Laboratory data

formula, source, unit cell volume [Å³]
"Ca2VClO4 (Pbcm, Z = 4, diffraction)", experimental, 498
"KAgH24C16N4O12 (I4/m, Z = 2, 100 K, diffraction)", experimental, 1124
"FeH18Cl3O21 (R-3c, hexagonal axes, 258 atoms per cell, 250 K, diffraction)", experimental, 2532
"C7H2S6 (P-1, 30 atoms per cell, 292 K, diffraction)", experimental, 470
"KNa3Al4Si4O16 (P63, 56 atoms per cell, diffraction)", experimental, 733
"V2AlC (MAX phase, P63/mmc, Z = 2)", experimental, 96.73
"LiH6C3BrN2 (P21/c, Z = 4, 200 K, diffraction)", experimental, 648.7
"Nd2TeS2 (P-3m1, 5 atoms per cell, diffraction)", experimental, 141.7
"Mg17Al12 (α-Mn type (A12), I-43m, Z = 2)", experimental, 1191
"TiO2 (hollandite TiO2(H), I4/m, 24 atoms per cell)", experimental, 306.6
"LaSb (Fm-3m, 8 atoms per cell, diffraction)", experimental, 274.8
"LiCrTe2 (P-3m1, 4 atoms per cell, 175 K, neutron powder diffraction)", experimental, 89.5
"W (bcc, Im-3m, 2 atoms per cell, 298 K)", experimental, 32.77
"BaGd2ZnO5 (Pnma, 36 atoms per cell, diffraction)", experimental, 516.3
"ZnS (hexagonal, P63mc, Z = 2)", experimental, 79.18
"Zr6NiSb2 (P-62m, Z = 1, polycrystal, powder XRD)", experimental, 190.6
"C11H8N2OPbS (P-1, 48 atoms per cell, 173 K, diffraction)", experimental, 555.5
"PrFeC6O4N6H8 (Cmcm, 104 atoms per cell, 173 K, diffraction)", experimental, 1336
"LaNi5As3 (Pnma, Z = 8, diffraction)", experimental, 1069
"YbAl3(BO3)4 (R32, hexagonal axes, Z = 3, single crystal, X-ray diffraction)", experimental, 532.9
"Pb2CS2O6 (Pnma, 44 atoms per cell, diffraction)", experimental, 655
"LaIn4Au2 (Pnma, 28 atoms per cell, 293 K, diffraction)", experimental, 636.7
"C6H11Cl5OZr (P-1, Z = 2, 123 K, diffraction)", experimental, 659.2
"Ca3SiO5 (R3m, hexagonal axes, 81 atoms per cell, pseudo-rhombohedral, hexagonal cell)", experimental, 1061